| Crystal | Symmetry | Case | lab value | Functional | Remark | Result |
|---|---|---|---|---|---|---|
| tetragonal PbTiO3 | P4mm | Fe replacing Pb (FePb), on 1 of 8 sublattice sites | - | HSE06 hybrid DFT | doubtful: the run may have ended in a false, metastable or unconverged electronic or spin state | calculated largest Eg near the Fermi energy 2.722 eV; calculated energy gap between occupied and unoccupied states 2.722 eV; total magnetic moment per cell 2 Bohr magnetons; largest local magnetic moment (spin contribution) 1.955 Bohr magnetons |
| HgMnO3 | R-3 | neutral Mn self-interstitial (Mn_i), calculated in a cell of 30 atoms | - | HSE06 hybrid DFT | doubtful: the moment doesn't fit the electron count, so bands are partly filled on this k-mesh | calculated largest Eg near the Fermi energy 1.500 eV; calculated energy gap between occupied and unoccupied states 0.000 eV; total magnetic moment per cell 4.249 Bohr magnetons; largest local magnetic moment (spin contribution) 4.478 Bohr magnetons |
| BeV2O6 | C2 | neutral Be interstitial, 36-atom cell | - | HSE06 hybrid DFT | - | calculated largest Eg near the Fermi energy 2.495 eV; calculated energy gap between occupied and unoccupied states 2.495 eV; total magnetic moment per cell 2 Bohr magnetons |
| La2YScO6 | R3 | Sr replacing La (SrLa) (site 2 of 2), on 1 of 6 sublattice sites | - | HSE12 | - | calculated largest Eg near the Fermi energy 5.411 eV; calculated energy gap between occupied and unoccupied states 0.168 eV; total magnetic moment per cell 1 Bohr magnetons; largest local magnetic moment (spin contribution) 0.264 Bohr magnetons |
| GeSi7 | R3m | neutral Si-on-Ge antisite (site 1 of 2), 48-atom cell | - | r2SCAN meta-GGA | - | calculated largest Eg near the Fermi energy 0.738 eV; calculated energy gap between occupied and unoccupied states 0.738 eV |
| ZnMn3O7 | R-3 | Ag replacing Zn (AgZn), on 1 of 4 sublattice sites | - | vdW-DF-cx | not the ground state | calculated largest Eg near the Fermi energy 0.615 eV; calculated energy gap between occupied and unoccupied states 0.000 eV |
| TiSnSe4 | P-3m1 | Hf replacing Sn (HfSn), on 1 of 8 sublattice sites | - | r2SCANh+SOC | - | calculated largest Eg near the Fermi energy 0.360 eV; calculated energy gap between occupied and unoccupied states 0.360 eV |
| ScSbTe3 | Pnma | - | - | r2SCAN meta-GGA | - | calculated largest Eg near the Fermi energy 0.859 eV; calculated energy gap between occupied and unoccupied states 0.859 eV |
| In5AlP6 | Pmm2 | - | - | HSE06 hybrid DFT | - | calculated largest Eg near the Fermi energy 1.745 eV; calculated energy gap between occupied and unoccupied states 1.745 eV |
| La3SbO7 | Cmcm | neutral O self-interstitial (O_i), calculated in a cell of 44 atoms | - | r2SCAN meta-GGA | - | calculated largest Eg near the Fermi energy 3.549 eV; calculated energy gap between occupied and unoccupied states 3.549 eV |
| In3Al2AsSb4 | C2 | neutral antisite In on the Sb sublattice (InSb) (next to 1 Al and 3 In), calculated in a cell of 30 atoms | - | HSE06 hybrid DFT | - | calculated largest Eg near the Fermi energy 0.476 eV; calculated energy gap between occupied and unoccupied states 0.079 eV |
| cubic ZrV2O7 | Pa-3 | Ir replacing Zr (Ir_Zr), on 1 of 4 sublattice sites | undoped ZrV2O7 (Pa-3): optical gap 2.05 eV (ceramic, 298 K, UV-vis absorption) | HSE06 hybrid DFT | - | calculated largest Eg near the Fermi energy 1.192 eV; calculated energy gap between occupied and unoccupied states 1.041 eV; total magnetic moment per cell 1 Bohr magnetons; largest local magnetic moment (spin contribution) 0.544 Bohr magnetons |
| Fr4TeO5 | I4 | vanadium replacing Te, on 1 of 4 sublattice sites | - | DD-RSH-CAM | doubtful: the cell's symmetry or starting geometry may have kept it from a lower structure | calculated largest Eg near the Fermi energy 2.603 eV; calculated energy gap between occupied and unoccupied states 2.603 eV; largest local magnetic moment (spin contribution) 0.335 Bohr magnetons |
| CsClF2 | R-3m | - | - | SOGGA11-X | - | calculated largest Eg near the Fermi energy 7.923 eV; calculated energy gap between occupied and unoccupied states 7.923 eV |
| Hf2Pt2S3Se5 | P3m1 | - | - | HSE06+D3(BJ) | - | calculated largest Eg near the Fermi energy 0.303 eV; calculated energy gap between occupied and unoccupied states 0.303 eV |
| Sn2GeSSe5 | P3m1 | Al replacing Sn (AlSn) (site 1 of 2), on 1 of 8 sublattice sites | - | HSE06+D3(BJ) | - | calculated largest Eg near the Fermi energy 0.475 eV; calculated energy gap between occupied and unoccupied states 0.000 eV |
| Ge11C | C2 | - | - | HSE06 hybrid DFT | - | calculated largest Eg near the Fermi energy 0.546 eV; calculated energy gap between occupied and unoccupied states 0.546 eV |
| Cu2GeS2Te | Imm2 | As replacing S (AsS), on 1 of 10 sublattice sites | - | HSE06 hybrid DFT | - | calculated largest Eg near the Fermi energy 0.784 eV; calculated energy gap between occupied and unoccupied states 0.000 eV |
| Sc2GaAlN4 | Pm | Cd replacing Ga (CdGa), on 1 of 4 sublattice sites | - | DD-RSH-CAM | - | calculated largest Eg near the Fermi energy 2.083 eV; calculated energy gap between occupied and unoccupied states 1.916 eV; total magnetic moment per cell 1 Bohr magnetons; largest local magnetic moment (spin contribution) 0.602 Bohr magnetons |
| M'-YTaO4 | P2/c | V substituting for Ta, 1 in 4 | undoped YTaO4 (P2/c): band gap 5.1 eV (powder, absorption edge and luminescence excitation) | GW (G0W0 from r2SCAN) | - | calculated largest Eg near the Fermi energy 4.646 eV; calculated energy gap between occupied and unoccupied states 4.646 eV |
| Ba2ZrTiO6 | Fm-3m | neutral Li in an interstitial position (Li_i), calculated in a cell of 40 atoms | undoped Ba2ZrTiO6 (alloy, Pm-3m): band gap 3.3 eV (diffuse reflectance) | WC | - | calculated largest Eg near the Fermi energy 2.404 eV; calculated energy gap between occupied and unoccupied states 0.000 eV |
| BaTeS3 | Pnma | Cs replacing Ba (CsBa), on 1 of 8 sublattice sites | - | GGA-PBEsol | - | calculated largest Eg near the Fermi energy 1.717 eV; calculated energy gap between occupied and unoccupied states 0.000 eV |
| In2B3N5 | Cm | - | - | OFR2 | - | calculated largest Eg near the Fermi energy 0.235 eV; calculated energy gap between occupied and unoccupied states 0.235 eV |
| Pt2CuS4 | P2/m | - | - | HSEsol | - | calculated largest Eg near the Fermi energy 0.905 eV; calculated energy gap between occupied and unoccupied states 0.905 eV |